Computed values

When Fe4ScP2 [P4_2/mnm] is calculated with DFT (r2SCAN), the V_zz at the Sc nucleus is -1.07 ×10²¹ V/m², the Sc quadrupolar asymmetry parameter η_Q is 0.90, the magnitude of C_Q(Sc) is 5.68 MHz, the maximum scandium nuclear quadrupole resonance (NQR) frequency is 1.11 MHz, the V_zz at the Fe nucleus is -2.14 ×10²¹ V/m² and the Fe quadrupolar asymmetry parameter η_Q is 0.24. When MgMn8Ta3 [P3m1] (on the lattice of Ta3Mn8Zn) is calculated with PBEsol+DMFT, the maximum long-time d-shell magnetic moment in the paramagnetic phase is 0.676 μ_B, the largest instantaneous d-shell moment m_inst is 2.086 μ_B and the mass enhancement m*/m is 1.486. We ran rev-vdW-DF2 on GaSrN [P4/nmm] and found that its density of states N(E) averaged over approximately E_F ± 0.2 eV is 0.170 states/eV per atom. When SrAsF7 [P-1] is calculated with DFT (r2SCAN), the bulk elastic modulus is 34 GPa. We ran r²SCAN+rVV10 on orthorhombic Ta5B6(010)/c-BN(100) and found that its smallest cross-interface atomic separation is 1.48 Å. We ran PET-OMat-S (machine-learned potential) on Zn5NiTi2 [I4/mmm] (-0.5% biaxial strain in the (110) plane) and found that its volume per atom is 14 Å³/atom. When Mn2YH [C2/m] (double counting: fixed, bands: r2scan, kelvin: 600, wavelength: 5000) is calculated with r²SCAN+DMFT at 600 K with a fixed double counting, paramagnetic, from the conductivity under 0.5 eV, the ħω_p (DMFT, σ(ω) integrated from 0 to 0.5 eV) is 3.54 eV. We ran DFT (r2SCAN) on CdNi4Tm [F-43m] and found that its V_zz at the Tm nucleus is 0.00 ×10²¹ V/m², its V_zz at the Ni nucleus is -1.80 ×10²¹ V/m², its Ni quadrupolar asymmetry parameter η_Q is 0.00, its magnitude of C_Q(Ni) is 7.05 MHz, its maximum nickel nuclear quadrupole resonance (NQR) frequency is 3.52 MHz and its V_zz at the Cd nucleus is 0.00 ×10²¹ V/m². We ran DFT (r2SCAN) on the (111) surface of EuNi2P4 [Fddd] (ending in Eu over 2 P) and found that its surface formation energy is 0.9 J m-2. We ran hybrid DFT (HSE06) on the (20-1) surface of Ga4NbO8 [C2/m] (ending in O over Ga, from the bulk band edges) and found that its surface ionization potential is 6.4 eV. We ran r²SCAN+rVV10 on a random solid solution of InAs1−xSbx (x = 0.622) [F-43m] and found that its alloy mixing energy E_mix is 15.3 meV atom⁻¹, its regular-solution interaction parameter is 0.130 eV per shared site, its crystallographic density D_x is 5.67 g/cc and its excess volume relative to Vegard's law is -0.1 %. When HoLaNa2Te4 [P2/m] is calculated with r²SCAN+rVV10 shifted to the HSE06 gap (remark: 4f levels left out), the computed energy difference ΔE (absorption onset minus band gap) is 0.80 eV, the energy at which direct absorption first reaches 10 per micrometre is 2.83 eV, the direct optical absorption coefficient α at λ = 589 nm is 0.029 per μm and the ideal solar cell efficiency for a 0.5 μm thick absorber with direct absorption only is 7.1 %. When Bi2Te2O7 [C2/m] is calculated with DFT (r2SCAN), the second-order elastic constant C46 is 0.7 GPa. When lanthanum gadolinium oxide [P3m1] is calculated with PBEsol ΔSCF, scaled to measurement, the predicted lowest Ce³⁺ 4f → 5d excitation energy is 3.04 eV. We ran DFT (r2SCAN) on TiInCu3S4 [P2_1/m] and found that its b-axis hole mass m_h,b is 0.67 m_e, its hole effective mass along the a axis is 1.3 m_e and its m_h* (⊥ ab plane) is 15 m_e. As measured, SrWO4 (I41/a) has a refractive index of 1.8618 (at 589 nm, in the basal plane). We ran DFT (r2SCAN) on scheelite strontium tungstate [I4_1/a] and found that its clamped-ion dielectric permittivity ε(∞) is 3.34, its lattice contribution to the static dielectric constant is 5.32, its refraction index is 1.83, its n_max − n_min is 0.009, its R (below E_g) is 0.086 and its electronic polarizability volume is 9.21 Å³ per formula unit. We ran r²SCAN+rVV10 on the MoN(10−11) (δ-MoN type)/Rh(111) interface and found that its work of separation W_sep is 3.86 J m-2, its work of adhesion (limited to the metal's work of cohesion) is 3.86 J m-2, its wetting angle θ is 63 deg and its interfacial distance is 1.91 Å. When Pm-3m RuAl(100) on P42/mnm ZnSb2O6(100) is calculated with r²SCAN+rVV10 with HSE06 band edges (remark: this method failed a lab check: a barrier's change between two metals on one substrate), the φ_Bn is -0.22 eV and the φ_Bp is 3.03 eV. When Sn4Pd4Co3ZrSc3 [R3m] is calculated with DFT (r2SCAN), the enthalpy of formation is -0.7 eV/atom. When MnLiI4 [P2/m] is calculated with hybrid DFT (HSE06), the maximum absolute local magnetic moment on Mn (atomic-sphere integration) is 4.36 μ_B and the maximum absolute local magnetic moment on I (atomic-sphere integration) is 0.12 μ_B. When C10H20MoN2O2 [P-1] is calculated with r²SCAN+rVV10, the electron density-of-states effective mass is 12 m_e, the electron effective density of states (Nc) at room temperature is 1e+21 cm^-3, the ΔE to next CB is 0.50 eV, the m_dh* is 17 m_e, the effective valence band density of states (300 K) is 1.8e+21 cm^-3 and the E(VB) − E(VB−1) is 1.33 eV. When Zr2O [P-3m1] is calculated with DFT (r2SCAN) (remark: without LO-TO splitting), the highest Γ-point phonon frequency is 405 cm⁻¹. When monoclinic Y2GeO5(20-1)/hexagonal MoSe2(0001) is calculated with r²SCAN+rVV10, the work of separation W_sep is 0.37 J m-2, the smallest cross-interface atomic separation is 2.70 Å and the potential step due to the interface dipole is 0.10 eV. We ran r²SCAN+U on CeCrB2O6 [R-3] (at 300 K) and found that its κ_lat (a axis) is 7.6 W m-1 K-1, its phonon thermal conductivity along b is 7.6 W m-1 K-1 and its phonon thermal conductivity parallel to c is 5.2 W m-1 K-1.